Computed values

## C7H8O (space group P21, #4)
r2SCAN+rVV10 results
bulk modulus: 11 GPa

## SrCaY2Au4Zn4 (space group C2/m, #12), +1.2% biaxial strain in the (001) plane
r2SCAN results
strain energy E_s: 1.959 meV/atom
mean in-plane stress σ_∥ (positive = tensile): 1.194 GPa

## TaCo7 (space group Fm-3m)
PBEsol+SOC results
theoretical band gap E_g: 0.00 eV

## MgAg7In4 (space group P-1, #2)
r2SCAN results
Mg-site V_zz: 2.17 ×10²¹ V/m²
EFG asymmetry (Mg): 0.47
abs(C_Q) for Mg: 10.4 MHz
highest-frequency Mg NQR line: 3.01 MHz

## Y2SiTe (space group R-3m, #166)
r2SCAN results
ρ: 5.02 g/cc
ΔE vs. competing phases: 11 meV/atom
cohesive energy per atom: 5.09 eV atom⁻¹
density of states at the Fermi level: 0.11 per eV per atom

## zinc monoxide (ZnO) (space group R3m, #160)
r2SCAN results
theoretical E_g of the non-polar reference phase: 1.49 eV

## Ta3Se4 (space group C2/m, #12)
r2SCAN results
N(E_F) with SOC: 0.43 per eV per atom

## ZrMoC2 (space group P63/mmc, #194)
PBEsol results
ΔH_f: -0.60 eV atom⁻¹

## HoPdAs (space group Pnma, #62)
r2SCAN results
ε″ (interband, 3 eV): 15
ε″ (interband, 5 eV): 8.8

## SrRhO3 (space group Imma, #74)
HSE06 results
V/N: 11.9 Å3/atom

## Ag5AuF4 (space group Cm, #8)
r2SCAN results
largest ω_LO among the polar modes: 344 cm-1

## LiEuLuSe3 (space group C2/m, #12)
r2SCAN results
shortest Li–Se distance: 2.58 angstrom
shortest Lu–Se distance: 2.79 angstrom
shortest Eu–Se distance: 3.04 angstrom

## K2WO3S (space group P-1), P substituting for S, 1 in 4
HSE06 results
theoretical max. energy gap near E_F: 2.093 eV
theoretical HOMO-LUMO energy gap ΔE_HL: 1.579 eV
total spin moment per cell: 1 μB
max. atomic spin moment m_s: 0.440 μB

## Cs2Mo15S19 (space group R-3c)
r2SCAN results
V/N: 20.8 Å3/atom
lab value: volume = 20.42 Å³/atom (293 K, diffraction)

## Yb2CdGe2 (space group P4/mbm)
r2SCAN results
Fermi-level DOS projected onto Yb 5d orbitals (per eV per Yb atom): 0.53
Fermi-level DOS projected onto Yb 4f orbitals (per eV per Yb atom): 1.08
Fermi-level DOS projected onto Cd 4d orbitals (per eV per Cd atom): 0.016
Fermi-level DOS projected onto Ge 4s orbitals (per eV per Ge atom): 0.014
Fermi-level DOS projected onto Ge 4p orbitals (per eV per Ge atom): 0.33

## tin sesquiselenide (Sn2Se3) (space group P-3m1, #164)
r2SCAN+rVV10 results
unscreened intraband plasma energy: 2.90 eV
minimum unscreened plasma energy over polarizations: 2.54 eV
energy of the lowest-lying plasmon: 1.38 eV
transparency bandwidth above the plasmon resonance: 0.47 eV
percentage of solar radiation absorbed by an opaque slab: 58 %
T_lum (film thickness 10 nm): 42 %